| Crystal | Space group | Case | expt. | Theory | Result |
|---|---|---|---|---|---|
| KNpSnBr6 | P-31c | - | - | r²SCAN+rVV10 | cell volume per atom 37 Å³ per atom |
| LiSc3Rh4 | R-3m | - | - | r²SCAN | modulus of rigidity 51 GPa; Young's modulus of elasticity 136 GPa |
| Cd1 Na2 Se2 Si1 Te2 | C2 | - | - | PBEsol | lowest optical phonon frequency at Γ (imaginary shown as negative) 48.73 cm^-1; direction-averaged optical dielectric constant 7.244; directionally averaged long-wavelength refractive index 2.692 |
| BiCdO3 (bismuth cadmium oxide) | R3 | evaluated at temperature T = 300 K | - | r²SCAN | frequency at which the normalised accumulated lattice thermal conductivity for 100 nm crystallites reaches 50% 47 cm^-1; frequency at which the normalised accumulated lattice thermal conductivity for 100 nm crystallites reaches 90% 144 cm^-1 |
| Hf-Rh-Bi compound Hf18Rh2Bi7 | P-62m | - | - | r²SCAN | formation energy per atom -0.3 eV atom⁻¹ |
| IrNO2F6 | Cmmm | - | - | r²SCAN+D3(BJ) | cell volume per atom 13 Å³ per atom |
| Sr-Pt-Sn compound Sr2PtSn6 | P-3m1 | - | - | r²SCAN | ω_p 4.96 eV; root-mean-square Fermi velocity 8.25 ×10⁵ m/s; resistivity–mean free path product (ρλ) 17.5 ×10⁻¹⁶ Ω m²; minimum plasma frequency 3.90 eV; maximum plasma frequency 5.42 eV; ρ_0λ along the best axis 14.8 ×10⁻¹⁶ Ω m² |
| Sr2RhPd4Sb3 (strontium rhodium palladium antimonide) | P-4m2 | - | - | r²SCAN | density of states at the Fermi level 0.70 per eV per atom |
| Ni-Cu compound NiCu | I41/amd | - | - | r²SCAN | formation energy per atom 0.1 eV atom⁻¹ |
| m-HfO2 | - | La_Hf–Cu_i center | - | PBE0 | complex binding energy for (La_Hf-Cu_i)²⁺ formed from La_Hf⁰ + Cu_i²⁺ (isolated defects minus complex) 0.80 eV; complex binding energy for (La_Hf-Cu_i)⁺ formed from La_Hf⁻ + Cu_i²⁺ (isolated defects minus complex) 0.62 eV; complex binding energy for (La_Hf-Cu_i)⁰ formed from La_Hf⁻ + Cu_i⁺ (isolated defects minus complex) 0.42 eV; complex binding energy for (La_Hf-Cu_i)²⁻ formed from La_Hf⁻ + Cu_i⁻ (isolated defects minus complex) 0.12 eV |
| Na3Pb2NbS6 | C2/m | - | - | r²SCAN | electron effective mass along b 1.8 mₑ; electron effective mass at 5° from the a axis 2.4 mₑ; effective mass of electrons at an angle of 5° to the normal of the ab plane 3.0 mₑ |
| TiNbAlC | P63mc | - | TiNbAlC (alloy, P63/mmc): bulk modulus = 183 GPa (synchrotron XRD in diamond anvil cell) | r²SCAN | modulus of rigidity 125 GPa; Young's modulus of elasticity 301 GPa; transverse contraction ratio 0.20; density 5.27 g cm⁻³; bulk modulus −V(∂P/∂V) 168 GPa; universal anisotropy index (5G_V/G_R + K_V/K_R − 6) 0.04 |
| Ni5Al2Ge | I4/mmm | - | - | r²SCAN | volume-normalised absorption cross-section of a small spherical particle in water over 400–700 nm 22 μm²/μm³; volume-normalised absorption cross-section of a small spherical particle in water over 700–1350 nm 4.8 μm²/μm³ |
| monoclinic HfSe3(10-1) on top of tetragonal La2O2Te(103) | - | - | - | r²SCAN+rVV10 with HSE06 band edges | VBO (film relative to the substrate) 0.120 eV; CBO (film relative to the substrate) -1.67 eV |
| Ho2S3 (holmium sulfide) | Pnma | - | - | r²SCAN | electron effective mass m_n* (density of states) 0.45 mₑ; 300 K effective density of conduction-band states N_C 7.7e+18 cm^-3; E_CB2 − E_CB1 0.90 eV; effective hole mass 0.75 mₑ; valence band DOS mass 0.82 mₑ; valence-band effective DOS at room temperature 1.9e+19 cm^-3 |
| C6H6CaCl2N2O | Pc | - | - | r²SCAN+rVV10 and r²SCAN | electron–LO-phonon coupling constant α_e 4.85; electron polaron binding energy 180 meV; Frohlich coupling strength for holes 9.67; mean longitudinal optical phonon energy 35 meV |